First-principles data

When rhombohedral Ca<sub>3</sub>PuO<sub>6</sub> [R-3, No. 148] is calculated with r2SCAN+U, the Bader partial charge averaged over Ca sites is 1.59 e, the Bader partial charge averaged over Pu sites is 2.64 e and the Bader partial charge averaged over O sites is -1.24 e. We ran HSE06 with spin–orbit coupling on mobile electrons in monoclinic CuScTe<sub>2</sub> [C2/m, No. 12] and found that its Seebeck coefficient (1e+18 cm⁻³ doping, 300 K) is -545 uV/K, its Seebeck coefficient (1e+19 cm⁻³ doping, 300 K) is -349 uV/K, its Seebeck coefficient (1e+20 cm⁻³ doping, 300 K) is -171 uV/K and its Seebeck coefficient (1e+21 cm⁻³ doping, 300 K) is -68 uV/K. When tetragonal CaCoPtSi<sub>2</sub> [I-4m2, No. 119] is calculated with DFT-PBEsol (remark: without LO-TO splitting), the ω<sub>max</sub>(Γ) is 410 cm^-1. We ran r2SCAN+rVV10 shifted to the HSE06 gap on monoclinic (ClF)(Cl<sub>2</sub>)<sub>2</sub> [Cm, No. 8] and found that its lowest photon energy with direct absorption coefficient α<sub>dir</sub> ≥ 1 μm⁻¹ is 4.09 eV, its calculated excess of the optical onset over the energy gap is 0.20 eV, its lowest photon energy with direct absorption coefficient α<sub>dir</sub> ≥ 10 μm⁻¹ is 4.14 eV, its α<sub>dir</sub>(589 nm) is 0.00 per μm and its ideal solar cell efficiency for a 0.5 μm thick absorber with direct absorption only is 0.0 %. We ran DFT-r2SCAN on Zn5Se4S [R3m] and found that its Frohlich constant for electrons is 0.413, its e⁻ polaron binding energy is 14 meV, its effective mass of the electron polaron is 0.15 m₀, its Fröhlich electron-phonon coupling parameter for holes is 0.898, its polaron binding energy E<sub>p</sub> (holes) is 30 meV and its average energy of the polar longitudinal-optic modes is 33 meV. When tetragonal BaCa<sub>2</sub>Ag<sub>2</sub> [I4/mmm, No. 139] is calculated with DFT-r2SCAN, the electric field gradient V<sub>zz</sub> at Ba is 1.41 ×10²¹ V/m², the η of the EFG at Ba is 0.00, the Ba quadrupolar coupling magnitude is 8.07 MHz, the highest NQR transition frequency for Ba is 4.03 MHz, the electric field gradient V<sub>zz</sub> at Ca is 0.07 ×10²¹ V/m² and the η of the EFG at Ca is 0.00. When hexagonal BeZn<sub>2</sub>SeTe<sub>2</sub> [P6<sub>3</sub>mc, No. 186] is calculated with DFT-r2SCAN, the lowest q = 0 optical phonon frequency ν<sub>opt</sub> (minus sign if imaginary) is 30.45 cm^-1. We ran r2SCAN+rVV10 on tetragonal Hf<sub>2</sub>Co<sub>2</sub>SnTe [P-4m2, No. 115] and found that its mass density is 11.00 g/cc, its energy relative to competing phases is 6 meV per atom and its atomization energy per atom is 5.48 eV per atom. We ran DFT-r2SCAN on monoclinic Ca<sub>2</sub>RhCu [P2<sub>1</sub>/m, No. 11] and found that its reflectance at a wavelength of 450 nm is 46 %, its reflectance at a wavelength of 550 nm is 49 %, its reflectance at a wavelength of 633 nm is 51 % and its reflectance at a wavelength of 650 nm is 52 %. We ran DFT-r2SCAN on rhombohedral Li<sub>3</sub>Pt<sub>2</sub>Ge<sub>2</sub> [R-3m, No. 166] and found that its Im ε<sub>inter</sub> at ħω = 0.5 eV is 23, its Im ε<sub>inter</sub> at ħω = 0.75 eV is 15, its Im ε<sub>inter</sub> at ħω = 1 eV is 15, its Im ε<sub>inter</sub> at ħω = 1.25 eV is 15, its Im ε<sub>inter</sub> at ħω = 1.5 eV is 11 and its Im ε<sub>inter</sub> at ħω = 2 eV is 12. When As on S's site in ZnGa4As4S [R3m] is calculated with r2SCAN with HSE06 band edges, the (0/-1) charge transition level above the VBM is 0.04 eV and the (0/-1) charge transition level below the CBM is 1.39 eV. When trigonal Sn<sub>6</sub>STe<sub>5</sub> [P-3m1, No. 164] (at 3 GPa) is calculated with SG4 (remark: without LO-TO splitting), the ω<sub>max</sub>(Γ) is 199 cm^-1. When orthorhombic Cu<sub>3</sub>SiS<sub>4</sub> [Pmn2<sub>1</sub>, No. 31] is calculated with DFT-r2SCAN, the Cu 3d electron count per atom (filled states) is 9.7, the DOS-weighted average of E − E<sub>F</sub> over occupied Cu 3d states is -2.03 eV, the Si 3p electron count per atom (filled states) is 2.2, the S 3p electron count per atom (filled states) is 4.8 and the DOS-weighted average of E − E<sub>F</sub> over occupied S 3p states is -4.00 eV. We ran DFT-HSE06 on the F vacancy in alpha-aluminium trifluoride [R-3c, No. 167] and found that its spectral width of the emission at T = 300 K (h⁺ capture, initial q = 0) is 1.08 eV. We ran DFT-r2SCAN on orthorhombic zinc selenite (ZnSeO<sub>3</sub>) [Pbca, No. 61] (at T = 600 K) and found that its median phonon MFP for thermal transport is 7.5 nm, its median group velocity of heat-carrying phonons is 2.0 km/s and its median heat-carrier lifetime is 3.4 ps. We ran DFT-r2SCAN on Heusler Ru2TaGa [Fm-3m] and found that its reflectance at a wavelength of 450 nm is 50 %, its reflectance at a wavelength of 550 nm is 52 %, its reflectance at a wavelength of 633 nm is 51 % and its reflectance at a wavelength of 650 nm is 51 %. We ran DFT-r2SCAN on cubic NdBe<sub>13</sub> [Fm-3c, No. 226] and found that its unscreened intraband plasma energy is 4.15 eV, its lowest bulk plasmon energy is 16.89 eV, its total solar absorptance of an opaque surface is 46 %, its T<sub>lum</sub> (film thickness 10 nm) is 30 % and its mean imaginary part of the interband dielectric function from 800 to 2500 nm is 20. We ran DFT-PBEsol on cubic calcium indium oxide (CaIn<sub>2</sub>O<sub>4</sub>) [Fd-3m, No. 227] (remark: without LO-TO splitting) and found that its ω<sub>max</sub>(Γ) is 580 cm^-1. We ran DFT-HSE06 on monoclinic Na<sub>3</sub>PmTb<sub>2</sub>Te<sub>6</sub> [C2/m, No. 12] (remark: 4f levels left out) and found that its calculated E<sub>g</sub> (direct) is 2.36 eV, its calculated band gap with SOC is 1.43 eV and its calculated lowest direct energy gap with spin–orbit effects is 2.23 eV. When tetragonal MgLaNS [P4/mmm, No. 123] is calculated with PET-OMat-S+D3(BJ) (machine-learned potential), the ΔE<sub>f</sub> is -1.4 eV per atom. We ran DFT-r2SCAN on CuMg9O10 [C2/m] and found that its energy above hull (E<sub>hull</sub>) is 29 meV per atom, its atomization energy per atom is 5.11 eV per atom and its mass density is 3.94 g/cc. We ran DFT-r2SCAN on PbGdF5 [C2/c] and found that its energy above hull (E<sub>hull</sub>) is 10 meV per atom, its atomization energy per atom is 5.21 eV per atom, its mass density is 7.57 g/cc and its SOC-corrected formation energy is -3.549 eV per atom. We ran DFT-HSE06 on a substitutional La impurity at the Ta site in B-ditantalum pentoxide (remark: further charges may be stable) and found that its (+4/+2) charge transition level above the VBM is 0.73 eV, its (+4/+2) charge transition level below the CBM is 3.98 eV, its (+2/0) charge transition level above the VBM is 1.23 eV, its (+2/0) charge transition level below the CBM is 3.47 eV, its (0/-2) charge transition level above the VBM is 1.68 eV and its (0/-2) charge transition level below the CBM is 3.02 eV. We ran DFT-HSE06 on monoclinic disodium tin trioxide (Na<sub>2</sub>SnO<sub>3</sub>) [C2/m, No. 12] and found that its calculated band-gap energy is 4.4 eV. When Na2SnO3 (C2/c) is measured, the band gap is 4.2 eV (powder, diffuse reflectance at room temperature). When monoclinic K<sub>3</sub>CaV<sub>2</sub>O<sub>8</sub> [C2/m, No. 12] is calculated with DFT-HSE06, the calculated band-gap energy is 2.6 eV. We ran DFT-r2SCAN on the neutral Zr vacancy in orthorhombic Ca<sub>2</sub>ZrO<sub>4</sub> [Pbam, No. 55] (Zr-rich limit) and found that its unrelaxed defect formation energy is 17.54 eV and its total magnetic moment change ΔM is 2 μ_B. We ran DFT-PBEsol on triclinic RuSn<sub>4</sub>P<sub>4</sub> [P1, No. 1] and found that its lowest q = 0 optical phonon frequency ν<sub>opt</sub> (minus sign if imaginary) is 86.07 cm^-1. When rock-salt nickelous oxide is calculated with PBEsol+U, the static k value is 13. When it is measured, the static permittivity is 12 (298 K, above 100 kHz). When fluorite-type platinum dialuminide is calculated with DFT-PBEsol, the lowest q = 0 optical phonon frequency ν<sub>opt</sub> (minus sign if imaginary) is 238.1 cm^-1. We ran MACE-MPA-0 (machine-learned potential) on Nb6V [R-3] (-0.75% biaxial strain in the (0001) plane) and found that its cell volume per atom is 18 Å3/atom. When ZnMnSnSe4 [Imma] is calculated with DFT-r2SCAN, the Zn 3d PDOS at E<sub>F</sub> (states/eV/Zn atom) is 0.004, the Mn 3d PDOS at E<sub>F</sub> (states/eV/Mn atom) is 0.15, the Sn 5s PDOS at E<sub>F</sub> (states/eV/Sn atom) is 0.15, the Sn 5p PDOS at E<sub>F</sub> (states/eV/Sn atom) is 0.012 and the Se 4p PDOS at E<sub>F</sub> (states/eV/Se atom) is 0.16. We ran DFT-r2SCAN on Ti4GeC3 [P63/mmc] (remark: without LO-TO splitting) and found that its ω<sub>max</sub>(Γ) is 701 cm^-1.